DFT results

tetragonal Ba₃TaNb₄O₁₅ in P4/mbm, No. 127
functional: r2SCAN meta-GGA
energy above hull: 0.0 meV/atom
cohesive energy: 6.74 eV/atom
states at Fermi level: 0.08 per eV per atom
unenhanced Sommerfeld coefficient: 4.4 mJ/(mol K²)
density: 6.28 g/cm³
formation energy with spin-orbit coupling: -3.153 eV/atom

GdNi7O12 in Im-3
functional: PBEsol, harmonic, at constant volume
harmonic heat capacity at 298 K by PBEsol: 380 J/(mol K)

rhombohedral Y₈Sn₃SbTe₄ in R-3m, No. 166
functional: r²SCAN+rVV10
energy above hull: 0.0 meV/atom
cohesive energy: 4.99 eV/atom
states at Fermi level: 0.19 per eV per atom
unenhanced Sommerfeld coefficient: 7.0 mJ/(mol K²)
density: 5.93 g/cm³
formation energy with spin-orbit coupling: -1.362 eV/atom

triclinic Ga₂O₂(SeO₃) in P-1, No. 2
functional: PET-MAD, harmonic, at constant volume, on a structure that the potential relaxed and DFT didn't
harmonic heat capacity at 298 K by a learned potential: 148.8 J/(mol K)

orthorhombic RuAl₂ in Cmcm, No. 63
functional: PET-OMAD-S (machine-learned potential)
lowest optical phonon at the zone centre (negative if imaginary): 106.5 cm⁻¹
mean linear thermal expansion coefficient at 300 K: 9.283 10⁻⁶/K
mean Grüneisen parameter at 300 K: 1.734
heat capacity at constant pressure at 300 K: 66.03 J/(mol K)
entropy at 298.15 K: 69.09 J/(mol K)
experiment: RuAl2 (orthorhombic TiSi2 type, Fddd): heat capacity = 62.01 J/(mol K) (ceramic, 300 K, laser flash)

hexagonal RuIr in P-6m2, No. 187
functional: PBEsol+DMFT
electronic heat capacity coefficient γ: 4.648 mJ/(mol K²)

orthorhombic Ba₂LuInSe₅ in Cmc2₁, No. 36
functional: r²SCAN+rVV10
isochoric heat capacity (50 K): 104.4 J/(mol K)
isochoric heat capacity (100 K): 174.6 J/(mol K)
isochoric heat capacity (200 K): 209.7 J/(mol K)
isochoric heat capacity (298 K): 217.8 J/(mol K)
isochoric heat capacity (600 K): 222.3 J/(mol K)
isochoric heat capacity (1000 K): 224.1 J/(mol K)

orthorhombic K₂CuTaSe₄ in Fddd, No. 70
functional: r²SCAN+rVV10
vibrational entropy (50 K): 61.6 J/(mol K)
vibrational entropy (100 K): 145.6 J/(mol K)
vibrational entropy (200 K): 261.6 J/(mol K)
vibrational entropy (298 K): 336.8 J/(mol K)
vibrational entropy (600 K): 472.8 J/(mol K)
vibrational entropy (1000 K): 573.6 J/(mol K)

LaRuGe in P4/nmm
functional: r2SCAN meta-GGA
vibrational entropy (50 K): 13.8 J/(mol K)
vibrational entropy (100 K): 41.1 J/(mol K)
vibrational entropy (200 K): 83.4 J/(mol K)
vibrational entropy (298 K): 111.3 J/(mol K)
vibrational entropy (600 K): 162.3 J/(mol K)
vibrational entropy (1000 K): 200.1 J/(mol K)

orthorhombic Y₂PO in Pmmn, No. 59
functional: r2SCAN meta-GGA
energy above hull: 55 meV/atom
cohesive energy: 6.11 eV/atom
states at Fermi level: 0.30 per eV per atom
unenhanced Sommerfeld coefficient: 2.80 mJ/(mol K²)
density: 4.67 g/cm³

ZrRhPtIn in I-4m2
functional: r2SCAN meta-GGA
energy above hull: 38 meV/atom
cohesive energy: 5.67 eV/atom
states at Fermi level: 0.17 per eV per atom
unenhanced Sommerfeld coefficient: 1.64 mJ/(mol K²)
density: 12.11 g/cm³
formation energy with spin-orbit coupling: -0.861 eV/atom

Sr5SnSe6 in C2/m
functional: r²SCAN+rVV10
vibrational entropy (50 K): 71 J/(mol K)
vibrational entropy (100 K): 204 J/(mol K)
vibrational entropy (200 K): 386 J/(mol K)
vibrational entropy (298 K): 502 J/(mol K)
vibrational entropy (600 K): 708 J/(mol K)
vibrational entropy (1000 K): 859 J/(mol K)

trigonal MnPtTeO₆ in P-31c, No. 163
functional: r²SCAN+U
isochoric heat capacity (50 K): 22.5 J/(mol K)
isochoric heat capacity (100 K): 62.1 J/(mol K)
isochoric heat capacity (200 K): 125.1 J/(mol K)
isochoric heat capacity (298 K): 163.8 J/(mol K)
isochoric heat capacity (600 K): 205.2 J/(mol K)
isochoric heat capacity (1000 K): 216.9 J/(mol K)

orthorhombic MgVO₃ in Pnma, No. 62
functional: r²SCAN+U
isochoric heat capacity (50 K): 8.0 J/(mol K)
isochoric heat capacity (100 K): 30.5 J/(mol K)
isochoric heat capacity (200 K): 71.0 J/(mol K)
isochoric heat capacity (298 K): 93.0 J/(mol K)
isochoric heat capacity (600 K): 115.0 J/(mol K)
isochoric heat capacity (1000 K): 121.0 J/(mol K)

hexagonal CaNi₃ZnC in P6/mmm, No. 191
functional: r2SCAN meta-GGA
energy above hull: 0.0 meV/atom
cohesive energy: 4.45 eV/atom
states at Fermi level: 0.27 per eV per atom
unenhanced Sommerfeld coefficient: 3.84 mJ/(mol K²)
density: 6.46 g/cm³

trigonal HfTa₃V₈ in P3m1, No. 156
functional: r2SCAN meta-GGA
energy above hull: 16 meV/atom
cohesive energy: 5.72 eV/atom
states at Fermi level: 1.19 per eV per atom
unenhanced Sommerfeld coefficient: 33.6 mJ/(mol K²)
density: 10.29 g/cm³
formation energy with spin-orbit coupling: -0.092 eV/atom